triclinic In₂CdZn₃P₂N₈ in P1 / DFT-PBEsol (remark: without LO-TO splitting) / top zone-centre optical mode 909 cm-1
tetragonal Ca₂BaPAs in P4mm, lattice parameters set to BaCa₂PSb values / PET-MAD-S 1.6 (machine-learned potential) (remark: without LO-TO splitting) / top zone-centre optical mode 303 cm-1
rhombohedral Ge₂Se₃ in R3̄m / r²SCAN+rVV10 (remark: without LO-TO splitting) / top zone-centre optical mode 263 cm-1
perovskite potassium trifluorocobaltate(II) in Pm3̄m / MS2 (remark: without LO-TO splitting) / top zone-centre optical mode 430 cm-1 [observed: highest zone-centre phonon = 423 cm⁻¹ (at room temperature, by infrared reflectivity, on a single crystal)]
tetragonal Ga₂ScMg in P4/mmm / hybrid DFT (HSE06) (remark: without LO-TO splitting) / top zone-centre optical mode 304 cm-1
tetragonal Zn₂GeTe₄ in I4̄2m, uniaxial ε_[100] = +1.5%, ε⊥ = 0 / MACE-MPA-0+D3(BJ) (machine-learned potential) (remark: without LO-TO splitting) / top zone-centre optical mode 212 cm-1
cubic MnCrW₂ in Fm3̄m / MACE-MPA-0 (machine-learned potential) (remark: without LO-TO splitting) / top zone-centre optical mode 275 cm-1
orthorhombic potassium triiodomercurate(II) in Pna2₁ / r²SCAN+rVV10 (remark: without LO-TO splitting) / top zone-centre optical mode 150 cm-1
orthorhombic Al₄Pt₂MoTi in Pmmm / PET-OMAD-S (machine-learned potential) (remark: without LO-TO splitting) / top zone-centre optical mode 397 cm-1
CaIn2Ir4Sn4 in I-42m / SevenNet-l3i5 (machine-learned potential) (remark: without LO-TO splitting) / top zone-centre optical mode 216 cm-1
RuGe2 in C2/m, +0.5% uniaxial strain along [100] / DFT (r2SCAN) (remark: without LO-TO splitting) / top zone-centre optical mode 328 cm-1
monoclinic CrLa₄OS₆ in Cm / DFT (r2SCAN) (remark: has imaginary modes; without LO-TO splitting) / top zone-centre optical mode 377 cm-1